First-principles data

According to DFT-r2SCAN, trigonal CdHg5Te6 in P3m1, #156 (under uniaxial strain of -0.8% in the [0001] direction) has a volume of 35.4 Å³ per atom.
According to DFT-r2SCAN, Bi2MgO4 in C2/m has a volume of 15.0 Å³ per atom.
At the DFT-r2SCAN level, monoclinic Cu3Ga4 in C2/m, #12 shows a volume of 15.0 Å³ per atom.
At the DFT-r2SCAN level, TcOs2Sb6 in Pnnm shows a volume of 21.9 Å³ per atom.
According to r²SCAN+rVV10, triclinic CrSb3C8N8H20F24 in P1, #1 has a volume of 10.4 Å³ per atom.
At the HSEsol level, tetragonal BePbSb2 in I-42d, #122 (+2% (100) biaxial strain) shows a volume of 28.8 Å³ per atom.
At the r²SCAN+rVV10 level, Bi in Pnma shows a volume of 34.7 Å³ per atom. Experiment gives Bi (R-3m) a volume of 35.38 Å³/atom (diffraction).
At the DFT-PBEsol level, orthorhombic SiCoGe in Pnma, #62 shows a volume of 13.8 Å³ per atom.
According to DFT-r2SCAN, K2NiF4-type Sr2TiO4 has a volume of 13.6 Å³ per atom. Experiment gives Sr2TiO4 (I4/mmm) a volume of 13.58 Å³/atom (diffraction).
According to SevenNet-l3i5 (machine-learned potential), orthorhombic W3RuN4 in Fmm2, #42 has a volume of 10.5 Å³ per atom.
At the SevenNet-l3i5 (machine-learned potential) level, MgAl2GeO6 in R3 shows a volume of 9.3 Å³ per atom.
According to r²SCAN+rVV10, alpha-NaVO3 has a volume of 13.4 Å³ per atom. Measurements on NaVO3 (Cc) find a volume of 13.74 Å³/atom (diffraction).
At the DFT-r2SCAN level, BaMgSi2 in Pnma shows a volume of 24.7 Å³ per atom.
At the MACE-MPA-0 (machine-learned potential) level, CaPdGa2Ge in I4mm shows a volume of 19.8 Å³ per atom.
According to r²SCAN+D3(BJ), orthorhombic CO2 in Pbcn, #60 (under 4 GPa pressure) has a volume of 11.4 Å³ per atom. Measurements on CO2 (Pa-3) at ambient pressure find a volume of 14.82 Å³/atom (150 K, diffraction).
According to DFT-r2SCAN, tetragonal La3TaPd12 in P4/mmm, #123 has a volume of 17.7 Å³ per atom.
According to r²SCAN+rVV10, trigonal CdZnTeSe in P3m1, #156 has a volume of 28.2 Å³ per atom.
According to DFT-r2SCAN, tetragonal Ca12Al14O33 in I-4, #82 has a volume of 14.5 Å³ per atom.
According to DFT-PBEsol, orthorhombic NbRu2Mo3 in Amm2, #38 has a volume of 15.1 Å³ per atom.
At the DFT-r2SCAN level, thiospinel CuCr2S4 shows a volume of 17.0 Å³ per atom. Experiment gives it a volume of 16.91 Å³/atom (diffraction).
According to DFT-r2SCAN, Sc3Mg3In2 in Pm has a volume of 22.2 Å³ per atom.
According to DFT-r2SCAN, orthorhombic AlW2Ti in Imm2, #44 has a volume of 15.8 Å³ per atom.
At the DFT-HSE06 level, monoclinic CoCu11 in C2/m, #12 shows a volume of 12.1 Å³ per atom.
According to HISS, hexagonal Sr2NiCuSb2 in P-6m2, #187 has a volume of 25.7 Å³ per atom.
At the DFT (LDA) level, orthorhombic Sr2LaCu2ZnSi3 in Cmcm, #63 shows a volume of 21.2 Å³ per atom.
At the DFT-r2SCAN level, tetragonal ordered CuS0.5Te0.5 in P-4m2, #115 shows a volume of 20.6 Å³ per atom.
At the GFN1-xTB (tight binding) level, Sn3Ge2Si3 in P3m1 (at 1.5 GPa) shows a volume of 25.7 Å³ per atom.
At the DFT-r2SCAN level, tetragonal RuIn3 in P42/mnm, #136 (under uniaxial strain of -1.6% in the [100] direction) shows a volume of 22.4 Å³ per atom.
According to DFT-PBEsol, tetragonal PtNi2Al3 in P4/mmm, #123 has a volume of 12.6 Å³ per atom.
At the DFT-r2SCAN level, BaMgC2O6 in R-3 shows a volume of 12.2 Å³ per atom. In experiments on BaMgC2O6 (R32), the volume is 12.19 Å³/atom (diffraction).
At the PET-OMAD-S (machine-learned potential) level, hexagonal BaSrMg4Ag6 in P6/mmm, #191 (+4.5% (10-10) biaxial strain) shows a volume of 23.8 Å³ per atom.
According to DFT-PBEsol, tetragonal Ti2MoNi in P4/mmm, #123 has a volume of 14.2 Å³ per atom.